Calculated properties

Compound	Symmetry	System	Method	Remark	Result	experimental value
beta-As<sub>2</sub>Te<sub>3</sub>	-	-	PET-OMAD-S+D3(BJ) (machine-learned potential)	-	cell volume per atom 25.5 A^3/atom	As2Te3 (C2/m): volume 28.47 Å³/atom (diffraction)
Ti<sub>3</sub>Mn<sub>2</sub>Fe	No. 123	biaxial ε<sub>∥</sub> = +3%, (001) plane	PET-OMat-S (machine-learned potential)	-	energy relative to the unstrained structure 22.42 meV atom⁻¹; ⟨σ<sub>∥</sub>⟩ (tension positive) 8.639 GPa	-
GeSi<sub>2</sub>As<sub>3</sub>	No. 12	-	r2SCAN and r2SCAN+rVV10	-	high-frequency dielectric constant 10.4; ionic permittivity 0.73; index of refraction 3.23; birefringence Δn 0.471; sub-bandgap reflectance 0.278; electronic part of the polarisability (α<sub>el</sub>) 25.2 Å³ per formula unit	-
ordered Si<sub>0.125</sub>Ge<sub>0.875</sub>	No. 121	-	GGA-PBEsol	-	frequency of the lowest Γ-point optical mode (negative values denote imaginary frequencies) 76.09 cm-1	-
Ag2CdSnTe4	I-42m	-	HSE06+D3	-	total magnetic moment per atom 0.00 μB/atom	-
Mn<sub>3</sub>Fe	No. 25	-	r²SCAN	metallic, and in good metals electrons carry most of the heat	bulk modulus divided by modulus of rigidity 1.77; compressional wave velocity 4.89 km s⁻¹; shear sound velocity 2.78 km s⁻¹; v<sub>m</sub> 3.09 km s⁻¹; θ<sub>Debye</sub> 382 K; amorphous limit of the lattice thermal conductivity 1.0 W/(m K)	-
ordered SnSe<sub>1.5</sub>S<sub>0.5</sub>	No. 2	n-type carriers	r2SCAN+SOC	The undoped crystal's own electrons and holes change the coefficient by 10 μV/K or more up to 10¹⁸ per cm³ at 600 K and up to 10¹⁹ at 900 K, and the second set's often at heavier doping and lower temperature too. Those values hang on the gap, and on giving electrons and holes the same relaxation time. r2SCAN usually makes a gap too narrow. HSE06 gives these bands a gap of 1.06 eV	maximum power factor divided by relaxation time at 300 K 8.6 ×10¹⁰ W/(m K² s); maximum power factor divided by relaxation time at 600 K 23 ×10¹⁰ W/(m K² s); maximum power factor divided by relaxation time at 900 K 38 ×10¹⁰ W/(m K² s)	-
RbPbMn<sub>2</sub>Br<sub>8</sub>	No. 147	-	HSE	-	theoretical energy gap 0.16 eV	-
ZrW2Si2	P4/mbm	-	PET-OMAD-S (machine-learned potential)	-	frequency of the lowest Γ-point optical mode (negative values denote imaginary frequencies) -63.36 cm-1	-
trigonal BaSi2	P-3m1	+2.4% uniaxial strain along [0001], other dimensions held	WC	doubtful	energy relative to the unstrained structure 2.963 meV atom⁻¹	-
Sn3S5Se	P3m1	-	SevenNet-l3i5 (machine-learned potential)	doubtful: it includes the strain energy of another functional's geometry	E<sub>form</sub> -0.13 eV/atom	-
NbWS<sub>4</sub>	No. 6	-	r2SCAN+rVV10	-	CIELAB lightness 64; a* value -3; colour coordinate b* -6; C* (CIELAB color) 7	-
ordered LiTa<sub>0.75</sub>Nb<sub>0.25</sub>O<sub>3</sub>	No. 146	N substitutional on O, 9b site (0.05, 0.34, 0.61)	r2SCAN with HSE06 band edges	-	ε(2+/3+) − E<sub>v</sub> 1.62 eV; E<sub>c</sub> − ε(2+/3+) 3.56 eV	-
Sc<sub>2</sub>O<sub>2</sub>Se	No. 70	-	r²SCAN	-	V<sub>zz</sub>(Sc) 6.31 ×10²¹ V/m²; asymmetry parameter of the electric field gradient at Sc 0.73; Sc quadrupolar coupling constant C<sub>Q</sub> (absolute value) 33.6 MHz; Sc NQR frequency ν<sub>NQR</sub> (highest line) 6.78 MHz; V<sub>zz</sub>(O) 1.44 ×10²¹ V/m²; asymmetry parameter of the electric field gradient at O 0.34	-
MgV<sub>2</sub>O<sub>5</sub>	No. 63	-	GW (G0W0@r2SCAN)	-	theoretical min. direct gap 3.53 eV; bandgap calculated with spin–orbit coupling (SOC) 3.51 eV; renormalisation factor Z at the valence-band maximum 0.71; Z factor at the conduction band edge 0.72	-
FrKNaBi	P-3m1	-	r2SCAN+rVV10 shifted to the HSE06 gap	-	n<sub>o</sub>(589 nm) 2.82; n<sub>c</sub>(589 nm) 3.09	-